{"compound": "orthorhombic barium metaniobate", "space_group": "Pmma", "method": "B3LYP", "calculated VBM–CBM gap [eV]": 3.58, "experiment": "BaNb2O6 (C2221): band gap 3.84 eV (powder, diffuse reflectance)"}
{"compound": "tetragonal NaLuCr2O8 (sodium lutetium chromium oxide)", "space_group": "I-4m2", "method": "r2SCAN", "calculated VBM–CBM gap [eV]": 2.39}
{"compound": "orthorhombic lithium metasilicate", "space_group": "Cmc21", "method": "PBE0", "calculated VBM–CBM gap [eV]": 7.92}
{"compound": "rhombohedral Pb3(AsO4)Br3", "space_group": "R3m", "method": "HSE06", "calculated VBM–CBM gap [eV]": 4.54}
{"compound": "orthorhombic K2GeAs2", "space_group": "Ibam", "method": "HSE06", "calculated VBM–CBM gap [eV]": 1.59}
{"compound": "rhombohedral HfNb6Cl18 (hafnium niobium chloride)", "space_group": "R-3", "method": "HSE06", "calculated VBM–CBM gap [eV]": 1.48}
{"compound": "AgCuInGaTe4", "space_group": "I-4", "method": "HSE06", "calculated VBM–CBM gap [eV]": 1.09}
{"compound": "Ga5Al3Se7S", "space_group": "P3m1", "system": "at 1.5 GPa", "method": "DSH", "calculated VBM–CBM gap [eV]": 1.87}